Calculated properties

* intermetallic LaAg₂In [P6₃/mmc]: r2SCAN meta-GGA volume per atom 24.1 Å³/atom [experimental value: LaAg2In (Fm-3m): volume 22.90 Å³/atom (diffraction)]
* niobium phosphide (NbP) [I4₁md]: r2SCAN meta-GGA volume per atom 16.0 Å³/atom
* intermetallic ScNbNi₆ [P6₃/mmc]: r2SCAN meta-GGA volume per atom 12.1 Å³/atom
* Ag2HgSiTe4 [I-42m]: HSE06+D3 volume per atom 29.9 Å³/atom
* cesium mercury uranium bromide (Cs₂Hg₂UBr₆) [C2/m]: r2SCAN+rVV10 volume per atom 38.5 Å³/atom
* hafnium thorium chloride (HfThCl₈) [I4̄m2], +1.5% (110) biaxial strain: r2SCAN+D3(BJ)-ATM volume per atom 25.3 Å³/atom
* intermetallic VPd₆Au [Fm3̄m]: r2SCAN meta-GGA volume per atom 15.2 Å³/atom
* NbVGeC [P3̄m1]: r2SCAN meta-GGA volume per atom 13.1 Å³/atom
* intermetallic LaFe₂ [Fd3̄m]: rVV10+U volume per atom 17.6 Å³/atom
* Hf2RuRh [Fm-3m]: r2SCAN meta-GGA volume per atom 16.9 Å³/atom
* hafnium titanium niobium nitride (Hf₂TiNbN₄) [P2/m]: HSE06 hybrid DFT volume per atom 10.8 Å³/atom
* Li₂ZnAl₂(CN₂)₅ [C222₁]: B3LYP volume per atom 10.3 Å³/atom
* copper manganese selenide (CuMn₂Se₄) [C2/m]: DFT (PBEsol) volume per atom 17.7 Å³/atom
* ordered Hf₀.₅Zr₀.₅Ni₂ [P3̄m1]: HISS volume per atom 13.5 Å³/atom
* potassium cadmium scandium telluride (KCd₆ScTe₈) [P3̄m1]: r2SCAN+rVV10 volume per atom 34.1 Å³/atom
* CO₂ [R3̄c], 4 GPa: rVV10 volume per atom 11.5 Å³/atom [experimental value: CO2 (Pa-3) at ambient pressure: volume 14.82 Å³/atom (150 K, diffraction)]